First-principles data

| formula | symmetry | system | theory | remark | bulk modulus B0 [GPa] | measured |
|---|---|---|---|---|---|---|
| SrAcTi₂O₆ (strontium actinium titanium oxide) | Fm3̄m | - | r2SCAN+U | - | 188 | - |
| Al1 C1 N1 Si1 | P3m1 | - | r2SCAN | - | 217 | - |
| cubic YSn₃ | - | - | PBEsol | - | 65 | - |
| ThB₄ (thorium boride) | P4/mbm | - | r2SCAN | - | 204 | - |
| alpha-GeTe | R3m | +2% biaxial strain in the (11-20) plane | PBEsol | - | 36 | unstrained GeTe (R3m): bulk modulus = 49.9 GPa |
| Li2PdO2 | Immm | -0.75% uniaxial strain along [010] | PBEsol | - | 101 | - |
| C3 Ge5 | P4̄3m | - | PBEsol | - | 135 | - |
| B1 RbCl | - | - | PBEsol | - | 17 | bulk modulus = 15.6 GPa (ultrasonic) |
| tetragonal BaCN₂ | - | - | r2SCAN | - | 63 | bulk modulus = 69 GPa (tetragonal, powder, 300 K, high-pressure synchrotron X-ray diffraction in diamond anvil cell) |
| Cs1 P1 Si1 Te1 | P1̄ | - | r2SCAN+rVV10 | - | 16 | - |
| Ge1 Hf1 N8 Si4 | Pm | - | GFN1-xTB (tight binding) | - | 126 | - |
| CaCu₂Si₂ (calcium copper silicide) | I4/mmm | - | r2SCAN | - | 101 | bulk modulus = 93 GPa |
| wurtzite InSb | - | started as Cmc21 | PBEsol | - | 43 | InSb (F-43m): bulk modulus = 48.31 GPa |
| VRuSi (vanadium ruthenium silicide) | F4̄3m | - | PBEsol | - | 199 | - |
| Ba-Pd-Ag compound Ba₂Pd₁₅Ag₂ | R3̄m | - | r2SCAN | - | 121 | - |
| Cr2O(PO4) | I41/amd | - | PBE | - | 156 | - |
| ScAuAl | Pnma | no spin | r2SCAN | - | 115 | - |
| hcp Ag | P63/mmc | - | PET-OMAD-S (machine-learned potential) | - | 115 | Ag (Fm-3m): bulk modulus = 105 GPa (adiabatic) |
| InSe (indium selenide) | Pnnm | on the lattice of InS | MACE-MPA-0 (machine-learned potential) | doubtful: it relaxed to a cell whose proportions differ from the given one's by over 8% | 49 | unstrained InSe (3-layer polytype, R3m): bulk modulus = 35 GPa (ultrasonic measurement) |
| LiRh2P2 | I4/mmm | - | r2SCAN | - | 145 | - |
| Sr-Ga compound SrGa₂ | P6/mmm | - | PBEsol | - | 47 | - |
| AlBN2 | Cm | +0.5% biaxial strain in the (001) plane | rev-vdW-DF2 | - | 208 | - |
| LaIr₂SnSi (lanthanum iridium tin silicide) | P4/nmm | - | r2SCAN | - | 159 | - |
| NbMo2Al | P4/mmm | - | PBEsol | - | 204 | - |